Crystal; Symmetry; Case; Theory; Result; experimental value
cubic LaZn; No. 221; -; PBEsol; "mean linear expansion coefficient α at room temperature 11.42 ppm/K; mode-averaged Grüneisen parameter at room temperature 1.096; Cp (300 K) 50.96 J/(mol K); third-law entropy at 298.15 K 95.94 J/(mol K)"; -
LuCuGe; P63mc; -; PBEsol, quasi-harmonic to first order, at constant pressure, with the electrons' part, if any; isobaric heat capacity Cp at room temperature (PBEsol) 73.5 J/(mol K); -
hexagonal NbAuAl; No. 194; -; PET-MAD, harmonic (on a structure that the potential relaxed and DFT didn't); "upper edge divided by lower edge of the lowest-frequency gap in the phonon spectrum computed with a machine-learning force field (1 without a gap) 1.3; ZPE (MLIP) 31.5 meV per atom; vibrational entropy at 298 K from a machine-learning potential 104.7 J/(mol K); harmonic heat capacity at 298 K by a learned potential 69.9 J/(mol K)"; -
rock-salt TiC; Fm-3m; -; PET-OMAD-S (machine-learned potential); "mean linear expansion coefficient α at room temperature 4.196 ppm/K; mode-averaged Grüneisen parameter at room temperature 1.191; Cp (300 K) 35.02 J/(mol K); third-law entropy at 298.15 K 25.96 J/(mol K)"; linear thermal expansion coefficient = 7.74 10⁻⁶/K (NaCl type, ceramic, 293 to 1273 K), heat capacity = 8.08 cal/(mol K) (298.15 K, low-temperature calorimetry), standard entropy = 24.2 J/(mol K) (298 K)
LaMg2Si2; I4/mmm; element: La; PBEsol, harmonic; "PBEsol first phonon gap edge ratio (upper/lower, 1 if gapless) 1.18; E_ZPE from PBEsol phonons 38.4 meV per atom; S_vib (298 K, PBEsol) 143.5 J/(mol K); average La vibrational frequency (PBEsol) 99 cm^-1; PBEsol average force constant of lanthanum 86 N/m; PBEsol rms displacement of La along one axis at 0 K 0.0362 Å"; -
rock-salt potassium bromide (KBr); -; -; PET-OMAD-S (machine-learned potential); "mean linear expansion coefficient α at room temperature 42.56 ppm/K; mode-averaged Grüneisen parameter at room temperature 1.642; Cp (300 K) 52.18 J/(mol K); third-law entropy at 298.15 K 97.74 J/(mol K)"; linear thermal expansion coefficient = 38.5 10⁻⁶/K (cubic, 300 K), Grüneisen parameter = 1.47 (high-temperature harmonic limit, corrected to fixed volume, thermal expansion and bulk modulus), heat capacity = 52.3 J/(mol K) (300 K), standard entropy = 96.41 J/(mol K) (B1, 298 K)
rock-salt MgS; Fm-3m; -; r2SCAN+rVV10, harmonic, at constant volume; r²SCAN-calculated harmonic lattice heat capacity Cv at 298 K 44.8 J/(mol K); heat capacity = 45.6 J/(mol K) (298 K)
cubic Li3Ge; No. 225; -; PET-MAD, harmonic, on a structure that the potential relaxed and DFT didn't; "upper edge divided by lower edge of the lowest-frequency gap in the phonon spectrum computed with a machine-learning force field (1 without a gap) 1.4; ZPE (MLIP) 49.7 meV per atom; vibrational entropy at 298 K from a machine-learning potential 96.4 J/(mol K)"; -